{"formula": "Lu₄O₁₄TiZr₃", "sg": "R-3m", "xc": "DFT-HSE06", "onset of strong absorption (10 per μm) [eV]": 5.015, "reflectance at 589 nm [%]": 12.69, "refractive index at 589 nm": 2.107, "extinction coefficient at 589 nm": 0.000, "refractive index at 193 nm": 2.459, "extinction coefficient at 193 nm": 0.585}
{"formula": "La₂Ru₅Si₄", "sg": "Fmmm", "xc": "DFT-r2SCAN", "unscreened plasma energy of free electrons [eV]": 2.06, "least unscreened plasma energy over polarisations [eV]": 1.92, "lowest plasmon [eV]": 16.68, "sunlight absorbed by an opaque piece [%]": 49, "daylight through a 10 nm film [%]": 25, "width of hyperbolic range [eV]": 0.00}
{"formula": "Nd₂O₁₂S₃", "sg": "C2/c", "xc": "DFT-r2SCAN", "hole mass (normal to the ab plane) [m_e]": 5.2, "hole mass (along a) [m_e]": 11, "hole mass (along b) [m_e]": 29}
{"formula": "Ca₃Lu₈O₁₆Sr", "sg": "Pmc2₁", "case": "(001) facet", "xc": "DFT-r2SCAN", "surface energy [J/m2]": 1.28}
{"formula": "ZrTe(10-11) [P-6m2] on a Zn₂V₂O₇(110) [C2/m] substrate", "xc": "r2SCAN+rVV10", "shortest distance across [Å]": 1.97, "interface dipole [eV]": -1.83}
{"formula": "Ni5Te", "sg": "C2/m", "xc": "DFT-r2SCAN", "states at the Fermi level [per eV per atom]": 0.93}
{"formula": "LiO₉P₃Pb", "sg": "P-1", "case": "at a temperature of 300 K", "xc": "DFT-r2SCAN", "cubic forces at classical thermal displacements percent of harmonic": 13}
{"formula": "alamosite (O₃PbSi)", "experimental value": "a = 11.195, b = 7.037 Å (single crystal, single-crystal X-ray diffraction, on the paper's own axes)", "xc": "AM05", "lattice constant a [Å]": 11.319, "lattice constant b [Å]": 7.111, "lattice constant c [Å]": 13.120, "cell angle β [degrees]": 119.57}
{"formula": "GaMn₂Ta", "sg": "P4/mmm", "xc": "DFT-r2SCAN", "bulk modulus [GPa]": 135}
{"formula": "brucite H₂MgO₂", "experimental value": "shear modulus 35.8 GPa (Brillouin elastic constants)", "xc": "r2SCAN+rVV10", "shear modulus [GPa]": 46, "Young's modulus [GPa]": 109}
{"formula": "CuNbSc", "sg": "P4/nmm", "xc": "DFT-r2SCAN", "volume [Å³/atom]": 17.4}
{"formula": "Cu₂HgSe₄Si", "sg": "I-42m", "case": "(101) facet", "xc": "r2SCAN+rVV10", "surface energy [J/m2]": 0.52}